[r²SCAN with HSE06 band edges] CaTi2O5 in Pbam, Ni on Ti's site, site 4h at 0.12 0.64 0.5, in the growth that favours it most (remark: further charges may be stable): formation energy at the VBM for charge state 0 = 2.02 eV, formation energy at the VBM for charge state -1 = 3.28 eV, formation energy at the VBM for charge state -2 = 5.93 eV
[r²SCAN+D3(BJ)] LaZnPTe in R-3m: formation enthalpy = -1.04 eV per atom
[r²SCAN+U] PtTiF4 in Cmcm, #63: formation enthalpy = -2.89 eV per atom
[DFT-r2SCAN] Mg4In2Bi in Cmcm, #63: absolute value of the nuclear quadrupole coupling constant of bismuth = 488 MHz, position of the highest-frequency peak in the bismuth NQR spectrum = 81.3 MHz
[RPBE] VFe(1 1 0) slab in Pm-3m, #221: adsorption energy of atomic nitrogen at the GGA-RPBE level = -1.86 eV
[r²SCAN+rVV10 shifted to the HSE06 gap] C4H8ClNO2S in P21/c, #14: direct absorption onset at α = 1 μm⁻¹ = 4.57 eV, calculated onset–gap separation (E_onset − E_gap) = 0.01 eV, direct absorption onset at α = 10 μm⁻¹ = 4.64 eV, α_dir(589 nm) = 0.00 per μm, ideal solar cell efficiency for a 0.5 μm thick absorber with direct absorption only = 0.0 %
[DFT-r2SCAN] Ca2YPt in Amm2: density of states at the Fermi level with spin-orbit coupling = 0.64 per eV per atom, binding energy per atom relative to free atoms (SOC included) = 3.95 eV per atom
[r²SCAN+rVV10] C14H12N4O5 in P-1, #2: electron effective mass = 34.00 m_0
[DFT-PBEsol] chalcopyrite CuAlSe2, ε_[110] = +0.75%, uniaxial: V/N = 21.3 A^3/atom; vs measured: unstrained CuAlSe2 (I-42d): volume = 21.54 Å³/atom (diffraction)
[r²SCAN+rVV10] ZrOTe in P4/nmm, #129: Pugh's ratio B/G = 1.49, speed of sound (longitudinal) = 4.03 km s⁻¹, transverse sound velocity = 2.40 km s⁻¹, average speed of sound = 2.65 km s⁻¹, characteristic Debye temperature Θ = 292 K, lower limit of lattice thermal conductivity = 0.67 W/(m K)
[DFT-r2SCAN] NbFe4Al8 in I4/mmm, #139: bulk modulus K = 132 GPa
[DFT-r2SCAN] Sr6Al4AsP7 in P1, #1: average ε_∞ = 7.358, n_∞ (orientational average) = 2.712
[r²SCAN+rVV10 with HSE06 band edges] YMgAlSe4 in Imma, #74, Mg antisite on the Al site (Mg_Al), in the growth environment that most promotes this defect: formation energy for E_F in the middle of the band gap = 0.38 eV
[PET-OMat-S+D3(BJ) (machine-learned potential)] LiTiRuP in F-43m, #216: V/N = 12.2 A^3/atom
[r²SCAN+rVV10] Cs2Pd2Au in R-3m, #166: light transmittance τ_v of a 10 nm layer = 67 %, spectral extent of optical hyperbolicity = 0.00 eV, average interband contribution to Im(ε) in the 800–2500 nm range = 7.8
[DFT-r2SCAN] MnCo5Ga4 in P4/mmm, #123: shear modulus G = 92.0 GPa, E = 235 GPa, negative ratio of transverse to axial strain = 0.28, crystallographic density D_x = 8.92 g/cm³, bulk modulus −V(∂P/∂V) = 176 GPa, universal elastic anisotropy (A_U) = 0.97